Simulation summary

crystal; symmetry; system; method; result; measured
AgBS₂; P2₁; -; PET-OMAD-S (machine-learned potential); "lowest optical phonon frequency at Γ (imaginary shown as negative) 42.92 cm⁻¹; directionally averaged linear coefficient of thermal expansion (CTE) at 300 K 17.95 ×10⁻⁶ K⁻¹; average Grüneisen parameter at 300 K 1.113; Cp (300 K) 82.00 J/(mol K); entropy at 298.15 K 112.44 J/(mol K)"; -
Ni₆In₂N; Fm3̄m; -; DFT (PBEsol); "lowest optical phonon frequency at Γ (imaginary shown as negative) 95.59 cm⁻¹; directionally averaged linear coefficient of thermal expansion (CTE) at 300 K 11.20 ×10⁻⁶ K⁻¹; average Grüneisen parameter at 300 K 1.873; Cp (300 K) 209.70 J/(mol K); entropy at 298.15 K 261.81 J/(mol K)"; -
BeTe; P42/mnm; -; r2SCAN meta-GGA; "lowest optical phonon frequency at Γ (imaginary shown as negative) 23.94 cm⁻¹; directionally averaged linear coefficient of thermal expansion (CTE) at 300 K 7.026 ×10⁻⁶ K⁻¹; average Grüneisen parameter at 300 K 0.786; Cp (300 K) 42.04 J/(mol K); entropy at 298.15 K 54.66 J/(mol K)"; BeTe (zinc blende, F-43m): linear thermal expansion coefficient = 7.66 10⁻⁶/K (300 K)
Ca₂Ir; Fm3̄m; -; PET-OMAD-S (machine-learned potential); "lowest optical phonon frequency at Γ (imaginary shown as negative) 142.0 cm⁻¹; directionally averaged linear coefficient of thermal expansion (CTE) at 300 K 11.00 ×10⁻⁶ K⁻¹; average Grüneisen parameter at 300 K 1.114; Cp (300 K) 72.72 J/(mol K); entropy at 298.15 K 117.45 J/(mol K)"; -
BeCdGe₂As₄; I4̄; -; PET-OMAD-S (machine-learned potential); "lowest optical phonon frequency at Γ (imaginary shown as negative) 64.44 cm⁻¹; directionally averaged linear coefficient of thermal expansion (CTE) at 300 K 5.904 ×10⁻⁶ K⁻¹; average Grüneisen parameter at 300 K 0.668; Cp (300 K) 181.76 J/(mol K); entropy at 298.15 K 257.36 J/(mol K)"; -
InAsO₄; Cmmm; -; r2SCAN meta-GGA; "lowest optical phonon frequency at Γ (imaginary shown as negative) 80.08 cm⁻¹; directionally averaged linear coefficient of thermal expansion (CTE) at 300 K 5.748 ×10⁻⁶ K⁻¹; average Grüneisen parameter at 300 K 1.198; Cp (300 K) 110.16 J/(mol K); entropy at 298.15 K 107.16 J/(mol K)"; InAsO4 (phase not stated): heat capacity = 119.32 J/(mol K) (298 K)
ZrAuIn; F-43m; -; PET-OMAD-S (machine-learned potential); "lowest optical phonon frequency at Γ (imaginary shown as negative) 156.3 cm⁻¹; directionally averaged linear coefficient of thermal expansion (CTE) at 300 K 10.19 ×10⁻⁶ K⁻¹; average Grüneisen parameter at 300 K 1.946; Cp (300 K) 73.32 J/(mol K); entropy at 298.15 K 114.42 J/(mol K)"; -
TiRuAl2; F-43m; -; PET-OMAD-S (machine-learned potential); "lowest optical phonon frequency at Γ (imaginary shown as negative) 162.6 cm⁻¹; directionally averaged linear coefficient of thermal expansion (CTE) at 300 K 11.07 ×10⁻⁶ K⁻¹; average Grüneisen parameter at 300 K 1.997; Cp (300 K) 90.36 J/(mol K); entropy at 298.15 K 105.44 J/(mol K)"; -
GaAl₅Sb₆; C222; -; PET-OMAD-S (machine-learned potential); "lowest optical phonon frequency at Γ (imaginary shown as negative) 60.19 cm⁻¹; directionally averaged linear coefficient of thermal expansion (CTE) at 300 K 3.528 ×10⁻⁶ K⁻¹; average Grüneisen parameter at 300 K 0.400; Cp (300 K) 275.4 J/(mol K); entropy at 298.15 K 403.2 J/(mol K)"; -
TaB₄; P6₃/mmc; -; DFT (PBEsol); "lowest optical phonon frequency at Γ (imaginary shown as negative) 96.56 cm⁻¹; directionally averaged linear coefficient of thermal expansion (CTE) at 300 K 4.933 ×10⁻⁶ K⁻¹; average Grüneisen parameter at 300 K 1.310; Cp (300 K) 77.85 J/(mol K); entropy at 298.15 K 61.70 J/(mol K)"; -
Sc₅AlN₆; P3̄m1; -; r2SCAN meta-GGA; "lowest optical phonon frequency at Γ (imaginary shown as negative) 111.2 cm⁻¹; directionally averaged linear coefficient of thermal expansion (CTE) at 300 K 7.925 ×10⁻⁶ K⁻¹; average Grüneisen parameter at 300 K 1.850; Cp (300 K) 225.6 J/(mol K); entropy at 298.15 K 185.4 J/(mol K)"; -
KLiS; P4/nmm; -; DFT (PBEsol); "lowest optical phonon frequency at Γ (imaginary shown as negative) 110.8 cm⁻¹; directionally averaged linear coefficient of thermal expansion (CTE) at 300 K 26.80 ×10⁻⁶ K⁻¹; linear thermal expansion coefficient perpendicular to the c axis at 300 K 28.13 ×10⁻⁶ K⁻¹; αc at 300 K 24.13 ×10⁻⁶ K⁻¹; average Grüneisen parameter at 300 K 1.372; Cp (300 K) 69.93 J/(mol K)"; -
AgCuAl2Se4; I-42m; -; DFT (PBEsol); "lowest optical phonon frequency at Γ (imaginary shown as negative) 50.51 cm⁻¹; directionally averaged linear coefficient of thermal expansion (CTE) at 300 K 4.778 ×10⁻⁶ K⁻¹; average Grüneisen parameter at 300 K 0.576; Cp (300 K) 185.28 J/(mol K); entropy at 298.15 K 286.16 J/(mol K)"; -
bromellite (BeO); -; -; r2SCAN meta-GGA; "lowest optical phonon frequency at Γ (imaginary shown as negative) 338.4 cm⁻¹; linear thermal expansion coefficient perpendicular to the c axis at 300 K 4.692 ×10⁻⁶ K⁻¹; αc at 300 K 4.312 ×10⁻⁶ K⁻¹; Cp (300 K) 25.76 J/(mol K); entropy at 298.15 K 13.820 J/(mol K)"; linear thermal expansion coefficient = 8.5 10⁻⁶/K (in the basal plane, 301 to 1022 K), linear thermal expansion coefficient = 6.7 10⁻⁶/K (along c, 301 to 747 K), heat capacity = 25.4 J/(mol K) (298.15 K), standard entropy = 14.14 J/(mol K) (298.15 K)
Zr2CO; R-3m; -; DFT (PBEsol); "lowest optical phonon frequency at Γ (imaginary shown as negative) 182.9 cm⁻¹; directionally averaged linear coefficient of thermal expansion (CTE) at 300 K 6.938 ×10⁻⁶ K⁻¹; linear thermal expansion coefficient perpendicular to the c axis at 300 K 6.991 ×10⁻⁶ K⁻¹; αc at 300 K 6.832 ×10⁻⁶ K⁻¹; average Grüneisen parameter at 300 K 1.664; Cp (300 K) 81.20 J/(mol K)"; -
W₃Cu; Pm3̄n; -; PET-OMAD-S (machine-learned potential); "lowest optical phonon frequency at Γ (imaginary shown as negative) 74.13 cm⁻¹; directionally averaged linear coefficient of thermal expansion (CTE) at 300 K 7.487 ×10⁻⁶ K⁻¹; average Grüneisen parameter at 300 K 2.149; Cp (300 K) 96.76 J/(mol K); entropy at 298.15 K 146.44 J/(mol K)"; -
CaMg₄Ge₃; P4/mmm; -; PET-OMAD-S (machine-learned potential); "lowest optical phonon frequency at Γ (imaginary shown as negative) 38.38 cm⁻¹; directionally averaged linear coefficient of thermal expansion (CTE) at 300 K 22.21 ×10⁻⁶ K⁻¹; average Grüneisen parameter at 300 K 1.824; Cp (300 K) 193.60 J/(mol K); entropy at 298.15 K 268.96 J/(mol K)"; -
WMn2Si; Fm-3m; -; PET-OMAD-S (machine-learned potential); "lowest optical phonon frequency at Γ (imaginary shown as negative) 180.8 cm⁻¹; directionally averaged linear coefficient of thermal expansion (CTE) at 300 K 7.795 ×10⁻⁶ K⁻¹; average Grüneisen parameter at 300 K 2.060; Cp (300 K) 89.40 J/(mol K); entropy at 298.15 K 96.84 J/(mol K)"; -
CoTe; P6₃/mmc; -; DFT (PBEsol); "lowest optical phonon frequency at Γ (imaginary shown as negative) 107.3 cm⁻¹; directionally averaged linear coefficient of thermal expansion (CTE) at 300 K 13.06 ×10⁻⁶ K⁻¹; linear thermal expansion coefficient perpendicular to the c axis at 300 K 15.10 ×10⁻⁶ K⁻¹; αc at 300 K 8.972 ×10⁻⁶ K⁻¹; average Grüneisen parameter at 300 K 2.189; Cp (300 K) 50.04 J/(mol K)"; -
CsTe; Pbam; -; DFT (PBEsol); "lowest optical phonon frequency at Γ (imaginary shown as negative) 22.02 cm⁻¹; directionally averaged linear coefficient of thermal expansion (CTE) at 300 K 39.86 ×10⁻⁶ K⁻¹; average Grüneisen parameter at 300 K 1.698; Cp (300 K) 52.38 J/(mol K); entropy at 298.15 K 113.62 J/(mol K)"; -
BaGaAs; P3m1; -; r2SCAN meta-GGA; "lowest optical phonon frequency at Γ (imaginary shown as negative) 102.8 cm⁻¹; directionally averaged linear coefficient of thermal expansion (CTE) at 300 K 16.25 ×10⁻⁶ K⁻¹; average Grüneisen parameter at 300 K 1.444; Cp (300 K) 74.31 J/(mol K); entropy at 298.15 K 128.01 J/(mol K)"; -
GeSiO₄; P2/c; -; PET-OMAD-S (machine-learned potential); "lowest optical phonon frequency at Γ (imaginary shown as negative) 206.2 cm⁻¹; directionally averaged linear coefficient of thermal expansion (CTE) at 300 K 4.945 ×10⁻⁶ K⁻¹; average Grüneisen parameter at 300 K 1.276; Cp (300 K) 94.92 J/(mol K); entropy at 298.15 K 64.74 J/(mol K)"; -
ScZrRh₂; Fm3̄m; -; r2SCAN meta-GGA; "lowest optical phonon frequency at Γ (imaginary shown as negative) 121.3 cm⁻¹; directionally averaged linear coefficient of thermal expansion (CTE) at 300 K 9.749 ×10⁻⁶ K⁻¹; average Grüneisen parameter at 300 K 2.030; Cp (300 K) 98.92 J/(mol K); entropy at 298.15 K 146.76 J/(mol K)"; -
MgAl₂Se₄; P4̄2m; -; PET-OMAD-S (machine-learned potential); "lowest optical phonon frequency at Γ (imaginary shown as negative) 81.73 cm⁻¹; directionally averaged linear coefficient of thermal expansion (CTE) at 300 K 10.91 ×10⁻⁶ K⁻¹; average Grüneisen parameter at 300 K 0.855; Cp (300 K) 160.02 J/(mol K); entropy at 298.15 K 226.80 J/(mol K)"; -
IrRh; R3̄m; -; r2SCAN meta-GGA; "lowest optical phonon frequency at Γ (imaginary shown as negative) 128.9 cm⁻¹; directionally averaged linear coefficient of thermal expansion (CTE) at 300 K 7.213 ×10⁻⁶ K⁻¹; linear thermal expansion coefficient perpendicular to the c axis at 300 K 6.697 ×10⁻⁶ K⁻¹; αc at 300 K 8.244 ×10⁻⁶ K⁻¹; average Grüneisen parameter at 300 K 2.479; Cp (300 K) 49.76 J/(mol K)"; -
chalcopyrite CdSiSb₂; -; -; PET-OMAD-S (machine-learned potential); "lowest optical phonon frequency at Γ (imaginary shown as negative) 33.62 cm⁻¹; directionally averaged linear coefficient of thermal expansion (CTE) at 300 K 5.233 ×10⁻⁶ K⁻¹; average Grüneisen parameter at 300 K 0.591; Cp (300 K) 93.88 J/(mol K); entropy at 298.15 K 158.84 J/(mol K)"; -
alpha-MgH₂; P4₂/mnm; pressure: 1.5 GPa; r2SCAN meta-GGA; "lowest optical phonon frequency at Γ (imaginary shown as negative) 201.1 cm⁻¹; Cp (300 K) 33.81 J/(mol K); entropy at 298.15 K 29.331 J/(mol K)"; MgH2 (P42/mnm) at ambient pressure: heat capacity = 8.443 cal/(mol K) (298 K), standard entropy = 31.1 J/(mol K) (single crystal, 298 K)
NbPtSi; Pnma; -; r2SCAN meta-GGA; "lowest optical phonon frequency at Γ (imaginary shown as negative) 73.08 cm⁻¹; directionally averaged linear coefficient of thermal expansion (CTE) at 300 K 7.900 ×10⁻⁶ K⁻¹; average Grüneisen parameter at 300 K 2.191; Cp (300 K) 69.63 J/(mol K); entropy at 298.15 K 90.66 J/(mol K)"; -
α-NiS; P6₃/mmc; -; DFT (PBEsol); "lowest optical phonon frequency at Γ (imaginary shown as negative) 94.21 cm⁻¹; directionally averaged linear coefficient of thermal expansion (CTE) at 300 K 14.08 ×10⁻⁶ K⁻¹; linear thermal expansion coefficient perpendicular to the c axis at 300 K 14.00 ×10⁻⁶ K⁻¹; αc at 300 K 14.22 ×10⁻⁶ K⁻¹; average Grüneisen parameter at 300 K 2.203; Cp (300 K) 48.34 J/(mol K)"; "NiS (R3m): linear thermal expansion coefficient = 14.5 10⁻⁶/K (295 K); NiS (γ, R3m): heat capacity = 47.1 J/(mol K) (298.15 K)"
Ti₂Pt; I4/mmm; -; DFT (PBEsol); "lowest optical phonon frequency at Γ (imaginary shown as negative) 147.8 cm⁻¹; directionally averaged linear coefficient of thermal expansion (CTE) at 300 K 9.369 ×10⁻⁶ K⁻¹; average Grüneisen parameter at 300 K 1.964; Cp (300 K) 71.82 J/(mol K); entropy at 298.15 K 99.87 J/(mol K)"; -
GaAlPBi; Pmm2; -; r2SCAN meta-GGA; "lowest optical phonon frequency at Γ (imaginary shown as negative) 70.88 cm⁻¹; directionally averaged linear coefficient of thermal expansion (CTE) at 300 K 5.839 ×10⁻⁶ K⁻¹; average Grüneisen parameter at 300 K 0.727; Cp (300 K) 90.96 J/(mol K); entropy at 298.15 K 129.24 J/(mol K)"; -
MgZrAuAg; F4̄3m; -; DFT (PBEsol); "lowest optical phonon frequency at Γ (imaginary shown as negative) 84.53 cm⁻¹; directionally averaged linear coefficient of thermal expansion (CTE) at 300 K 11.77 ×10⁻⁶ K⁻¹; average Grüneisen parameter at 300 K 1.903; Cp (300 K) 98.52 J/(mol K); entropy at 298.15 K 161.08 J/(mol K)"; -